First-principles data

## AgPb2TeO6 (R3)
r²SCAN results
energy above hull: 81 meV/atom
cohesive energy: 3.74 eV/atom
states at Fermi level: 0.11 per eV per atom
unenhanced Sommerfeld coefficient: 2.6 mJ/(mol K²)
density: 8.38 g/cm³
formation energy with spin-orbit coupling: -0.889 eV/atom

## NaRh2GeAs (I4mm)
r²SCAN results
energy above hull: 0.0 meV/atom
cohesive energy: 4.34 eV/atom
states at Fermi level: 0.26 per eV per atom
unenhanced Sommerfeld coefficient: 3.10 mJ/(mol K²)
density: 7.08 g/cm³

## LiLaO2 (P21/c)
r²SCAN results
isochoric heat capacity (50 K): 12.0 J/(mol K)
isochoric heat capacity (100 K): 35.2 J/(mol K)
isochoric heat capacity (200 K): 67.6 J/(mol K)
isochoric heat capacity (298 K): 82.0 J/(mol K)
isochoric heat capacity (600 K): 94.8 J/(mol K)
isochoric heat capacity (1000 K): 98.0 J/(mol K)

## V12Au3Si (Pmmm)
r²SCAN results
energy above hull: 12 meV/atom
cohesive energy: 4.64 eV/atom
states at Fermi level: 1.03 per eV per atom
unenhanced Sommerfeld coefficient: 38.9 mJ/(mol K²)
density: 9.08 g/cm³
formation energy with spin-orbit coupling: -0.235 eV/atom

## Ra2Ag5AmS6 (C2/m)
r²SCAN results
energy above hull: 0.0 meV/atom
cohesive energy: 3.79 eV/atom
states at Fermi level: 0.15 per eV per atom
unenhanced Sommerfeld coefficient: 4.8 mJ/(mol K²)
density: 6.98 g/cm³
formation energy with spin-orbit coupling: -1.137 eV/atom

## NiRh5Ga4 (P4/mmm)
r²SCAN results
energy above hull: 38 meV/atom
cohesive energy: 4.91 eV/atom
states at Fermi level: 0.37 per eV per atom
unenhanced Sommerfeld coefficient: 8.8 mJ/(mol K²)
density: 10.63 g/cm³

## ScRhCuAl (F-43m), (110) facet, d_slab = 6.5 Å
PBEsol+DMFT results
electronic heat capacity coefficient γ: 6.452 mJ/(mol K²)

## Sc4NS2 (Cmmm)
r²SCAN results
energy above hull: 89 meV/atom
cohesive energy: 5.58 eV/atom
states at Fermi level: 0.40 per eV per atom
unenhanced Sommerfeld coefficient: 6.58 mJ/(mol K²)
density: 3.44 g/cm³

## Sc2CSb (P63/mmc)
r²SCAN results
energy above hull: 5 meV/atom
cohesive energy: 5.43 eV/atom
states at Fermi level: 0.27 per eV per atom
unenhanced Sommerfeld coefficient: 2.48 mJ/(mol K²)
density: 5.16 g/cm³
formation energy with spin-orbit coupling: -0.873 eV/atom

## SrCaCuGa (Amm2)
r²SCAN results
energy above hull: 47 meV/atom
cohesive energy: 2.92 eV/atom
states at Fermi level: 0.70 per eV per atom
unenhanced Sommerfeld coefficient: 6.60 mJ/(mol K²)
density: 3.94 g/cm³

## Cd2SeS (P-4m2)
harmonic phonons in HSE06 (as a correction to r²SCAN's) results
vibrational entropy at 298 K by HSE06: 157.2 J/(mol K)
harmonic heat capacity at 298 K by HSE06: 94.4 J/(mol K)
ratio of the lowest phonon gap's upper edge to its lower (1 if there is no gap) by HSE06: 1.19
highest phonon at Γ without the LO shift by HSE06: 249 cm⁻¹
most imaginary phonon (negative, or 0 if there is none) by HSE06: 0 cm⁻¹
lowest optical phonon at Γ (negative if imaginary) by HSE06: 52 cm⁻¹

## La7Co2Ag2 (Cmmm)
r²SCAN results
energy above hull: 94 meV/atom
cohesive energy: 3.92 eV/atom
states at Fermi level: 0.93 per eV per atom
unenhanced Sommerfeld coefficient: 24.1 mJ/(mol K²)
density: 6.63 g/cm³

## SrNiGa (C2/m)
r²SCAN results
energy above hull: 96 meV/atom
cohesive energy: 3.40 eV/atom
states at Fermi level: 0.62 per eV per atom
unenhanced Sommerfeld coefficient: 4.35 mJ/(mol K²)
density: 5.53 g/cm³

## V15MoFe4 (P4/mmm)
r²SCAN results
energy above hull: 24 meV/atom
cohesive energy: 4.78 eV/atom
states at Fermi level: 0.90 per eV per atom
unenhanced Sommerfeld coefficient: 42.4 mJ/(mol K²)
density: 6.98 g/cm³

## CH4LiO3P (P21/c)
r²SCAN+rVV10 results
isochoric heat capacity (50 K): 22 J/(mol K)
isochoric heat capacity (100 K): 48 J/(mol K)
isochoric heat capacity (200 K): 89 J/(mol K)
isochoric heat capacity (298 K): 118 J/(mol K)
isochoric heat capacity (600 K): 173 J/(mol K)
isochoric heat capacity (1000 K): 205 J/(mol K)

## pyrochlore Lu2Sn2O7, element: Lu
a learned potential, harmonic, at constant volume, on a structure that the potential relaxed and DFT didn't results
harmonic heat capacity at 298 K by a learned potential: 210 J/(mol K)
experiment: heat capacity 212.4 J/(mol K) (powder, 298.15 K, adiabatic calorimetry)